TlGdP4O12 (C2/c)
functional: r2SCAN
volume: 13.6 Å^3/atom

LiPaSnS4 (Imma)
functional: r2SCAN+rVV10
volume: 25.9 Å^3/atom

La2Zn3Ge (Pmm2)
functional: r2SCAN
volume: 23.4 Å^3/atom

PtInS (Pmn21)
functional: r2SCAN
volume: 20.1 Å^3/atom

BaRuAsF (P4/nmm)
functional: r2SCAN
volume: 20.5 Å^3/atom

Sr3Fe2MoO9 (C2/m)
functional: r2SCAN+U
volume: 12.2 Å^3/atom

Al4BNP4 (R3m)
functional: r2SCAN
volume: 16.6 Å^3/atom

Zr3Pt2LiZn3 (P-62m)
functional: r2SCAN+SOC
volume: 17.2 Å^3/atom

Rb2MnI4 (P21/m)
functional: r2SCAN+U+rVV10
volume: 43.6 Å^3/atom

Rb8O3Br2 (P63mc)
functional: r2SCAN+rVV10
volume: 37.6 Å^3/atom

Sr4AsSe2I (P2/m)
functional: r2SCAN+rVV10
volume: 32.5 Å^3/atom

diindium trioxide (In2O3) (P63/mmc), at 4 GPa
functional: mBEEF
volume: 13.2 Å^3/atom
experiment: In2O3 (R-3c) at ambient pressure: volume 12.61 Å³/atom (diffraction)

NaLi2AsBr6 (R-3)
functional: MS1
volume: 27.5 Å^3/atom

Ta2Al (I41/amd)
functional: r2SCAN
volume: 17.1 Å^3/atom

V2WO8 (P1), ordered P1 structure with 30% unlike-atom pairs
functional: r2SCAN
volume: 12.7 Å^3/atom

KNp(SO4)2 (P-1)
functional: r2SCAN+U
volume: 13.3 Å^3/atom
experiment: volume 13.09 Å³/atom (100 K, diffraction)

TiTeS (P-3m1)
functional: r2SCAN+rVV10
volume: 22.9 Å^3/atom

RbNaMgO2 (C2/c), at 10 GPa
functional: PBEsol
volume: 13.8 Å^3/atom

PbZnTe2 (R3m), (0001) biaxial strain, ε = -1%
functional: r2SCAN+D3(BJ)
volume: 34.1 Å^3/atom

SrTiO3 (Ima2)
functional: r2SCAN
volume: 11.9 Å^3/atom
experiment: SrTiO3 (Pm-3m): volume 11.85 Å³/atom (diffraction)

Pb2PaCl8 (C2/m)
functional: r2SCAN+rVV10
volume: 30.8 Å^3/atom

YbAgMo2O8 (I-4)
functional: r2SCAN
volume: 12.6 Å^3/atom

NbCoSn (P-62m)
functional: SevenNet-0 (machine-learned potential)
remark: doubtful: it relaxed to a cell whose proportions differ from the given one's by over 8%
volume: 16.4 Å^3/atom
experiment: NbCoSn (F-43m): volume 17.53 Å³/atom (diffraction)

alpha-RhBi2
functional: r2SCAN+rVV10
volume: 24.4 Å^3/atom
experiment: volume 24.14 Å³/atom (diffraction)

Y3Mg3C (Fd-3m)
functional: r2SCAN
volume: 23.3 Å^3/atom

Li2AgBiBr6 (R3)
functional: PET-MAD-S 1.6+D3(BJ) (machine-learned potential)
volume: 26.5 Å^3/atom

Re2Ag (Fmmm)
functional: WC
volume: 15.6 Å^3/atom

BaSiP2O8 (C2/m), at 3 GPa
functional: PBEsol
volume: 12.0 Å^3/atom

Ba6PdPtAg2 (P21/c)
functional: r2SCAN
volume: 41.0 Å^3/atom

Ti3Nb2B6 (Cmmm)
functional: r2SCAN
volume: 10.3 Å^3/atom

K2Cu(SeO4)2·6H2O (P21/c)
functional: r2SCAN+U+rVV10
volume: 10.7 Å^3/atom
experiment: volume 11.17 Å³/atom (diffraction)

Ag4Al (Immm)
functional: optPBE-vdW
volume: 17.5 Å^3/atom